DFT results

Zr2Cr2Ge2C (C2/m, no. 12) | r²SCAN | shortest Cr–C bond length: 1.91 Å | shortest Cr–Ge bond length: 2.42 Å | shortest Zr–C bond length: 2.42 Å
TiNb2Mo3 (Cmm2, no. 35) | PBEsol | electronic density of states near the Fermi level (within about 0.2 eV): 0.988 states/eV per atom
La4Al2O9 (P21/c), interstitial O, in the growth that favours it most | r²SCAN with HSE06 band edges (remark: further charges may be stable) | formation energy in the 0 charge state with the Fermi level at the valence band maximum: 1.57 eV | formation energy in the -1 charge state with the Fermi level at the valence band maximum: 4.20 eV | formation energy in the -2 charge state with the Fermi level at the valence band maximum: 6.61 eV
BaAg2SiSe4 (I-42m, no. 121), +0.5% (001) biaxial strain | HISS | wavenumber of the lowest-lying optical phonon at the Brillouin zone centre (negative if imaginary): 23.18 1/cm
V6WNb (P4/mmm, no. 123) | SevenNet-l3i5 (machine-learned potential) | bulk modulus B: 225 GPa
Bi2O3 (Pbcn, no. 60), hole transport | HSE06+SOC | Seebeck coefficient at 300 K and a carrier concentration of 1e+18 cm⁻³: 632 μV/K | Seebeck coefficient at 300 K and a carrier concentration of 1e+19 cm⁻³: 434 μV/K | Seebeck coefficient at 300 K and a carrier concentration of 1e+20 cm⁻³: 242 μV/K | Seebeck coefficient at 300 K and a carrier concentration of 1e+21 cm⁻³: 74 μV/K
Na3CrF6 (P-31c) | r²SCAN | V/N: 13.4 A^3/atom; vs experiment: Na3CrF6 (P21/c): volume 12.39 Å³/atom (diffraction)
MgBe2S3 (Cc), at 300 K | r²SCAN | lattice contribution to the thermal conductivity along a within one grain of size 100 nm: 11 W/mK | κL along b in a single 100 nm grain: 10 W/mK | c-axis κph within one 100 nm crystallite: 11 W/mK
Y3CuSn3 (C2/m, no. 12) | r²SCAN | electronic density of states N(EF) with SO coupling: 0.44 per eV per atom
Li2HfO3 (C2/c, no. 15) | r²SCAN | ωLO,max: 813 1/cm
BaAl2TiO6 (R-3, no. 148) | SevenNet-l3i5+D3(BJ) (machine-learned potential) | second-order elastic constant C44: 23.26 GPa | Voigt-Reuss-Hill Poisson ratio ν_VRH: 0.298 | vL (polycrystal): 6.750 km s⁻¹ | transverse wave speed cT in a polycrystalline solid: 3.620 km s⁻¹ | elastic-constant Debye temperature TD: 503.2 K
Ba3Ga2Ge3 (Cmcm) | r²SCAN | CIE L*: 75 | CIE a*: -1 | b* (CIELAB color): -3 | CIELAB chroma C*: 3
Y7Rh2Te2 (Imm2, no. 44) | r²SCAN | reflectivity at 450 nm: 37 % | reflectivity at 550 nm: 36 % | reflectivity at 633 nm: 45 % | reflectivity at 650 nm: 46 %
Na2PtH4 (I4/mmm, no. 139) | r²SCAN | combined compliance S11 + S12 (0 K): 18.5 1/TPa | elastic compliance S13 at 0 K: -4.10 1/TPa | elastic compliance S33 at 0 K: 23.2 1/TPa
Pd3Al (I4/mcm, no. 140) | PET-OMat-S (machine-learned potential) | bulk modulus B: 156 GPa
Zr3AsTe3 (P21/m) | r²SCAN+rVV10 | modulus of rigidity: 40 GPa | modulus of elasticity: 99 GPa